When rhombohedral MgCdI4 (#166) is calculated with HSE06, the computed minimum direct energy gap is 3.59 eV.

When P4O7S (Pmc21) is calculated with HSE06, the computed minimum direct energy gap is 5.29 eV.

We ran HSE06 on monoclinic VO2F (vanadium dioxide fluoride) (#9) and found that its computed minimum direct energy gap is 2.94 eV.

When monoclinic SnPO3F (stannous monofluorophosphate) (#9) is calculated with HSE06, the computed minimum direct energy gap is 4.98 eV.

We ran HSE06 on tetragonal silver mercuric iodide and found that its computed minimum direct energy gap is 2.21 eV and its bandgap calculated with spin–orbit coupling (SOC) is 1.90 eV. In experiments on Ag2HgI4 (I-4), the band gap is 2.45 eV (nanostructure, diffuse reflectance).

We ran HSE06 on ilmenite-type NaMgCl3 and found that its computed minimum direct energy gap is 6.81 eV.

We ran r²SCAN on trigonal K2NaLiBe2F8 (#164) and found that its computed minimum direct energy gap is 7.94 eV.

When CsGaSI2 (P-1) is calculated with HSE06, the computed minimum direct energy gap is 4.01 eV.

We ran HSEsol on La4BrCl5 (Cm) and found that its computed minimum direct energy gap is 0.85 eV, its crystal density is 4.34 g/cm3 and its decomposition energy (negative if stable) is 15 meV atom⁻¹.

We ran r²SCAN on triclinic Mg2NiMn3O8 (#2) and found that its computed minimum direct energy gap is 0.53 eV.

We ran HSE06 on rhombohedral Rb2Sn(OH)6 (rubidium hexahydroxostannate(IV)) (#148) and found that its computed minimum direct energy gap is 5.70 eV.

When hexagonal ThIF3 (#187) is calculated with HSE06, the computed minimum direct energy gap is 3.42 eV.

When cubic Ba2PtHfO6 (#225) is calculated with HSE06, the computed minimum direct energy gap is 3.54 eV and the crystal density is 9.09 g/cm3.

We ran HSE06 on hexagonal TlYZr2S6 (#193) and found that its computed minimum direct energy gap is 2.54 eV.

We ran HSE06 on cinnabar-type mercury(II) selenide and found that its computed minimum direct energy gap is 1.49 eV. In the lab, HgSe (F-43m) shows a band gap of 0.0 eV (zero-gap material).

When LiAlSiO4 (I-4) is calculated with HSE06, the computed minimum direct energy gap is 7.56 eV, the crystal density is 2.58 g/cm3 and the decomposition energy (negative if stable) is 47 meV atom⁻¹. When LiAlSiO4 (α-eucryptite) is measured, the density is 2.67 g/cm³.

When rhombohedral PtO2 (platinic oxide) (#166) is calculated with HSE06, the computed minimum direct energy gap is 3.62 eV.

When orthorhombic MnCN2 (manganese(II) carbodiimide) (#58) is calculated with r²SCAN, the computed minimum direct energy gap is 2.12 eV.

We ran PBE on monoclinic MgSn2F6 (#15) and found that its computed minimum direct energy gap is 4.29 eV.

We ran HSE06 on vacancy-ordered double perovskite potassium hexabromostannate(IV) (#225) and found that its computed minimum direct energy gap is 2.11 eV.

When tetragonal ZnHfTeO6 (#102) is calculated with r2SCANh, the computed minimum direct energy gap is 4.17 eV and the crystal density is 7.45 g/cm3.

When cubic IrSbTe (#198) is calculated with HSE06, the computed minimum direct energy gap is 1.61 eV.

We ran HSE06 on quartz-type beryllium difluoride (#152) and found that its computed minimum direct energy gap is 10.82 eV, its crystal density is 2.25 g/cm3 and its decomposition energy (negative if stable) is -1999 meV atom⁻¹. When BeF2 (amorphous, vitreous) is measured, the density is 2 g/cm³.

When Ni4MnO8 (P1) is calculated with r2SCAN+U, the computed minimum direct energy gap is 0.53 eV.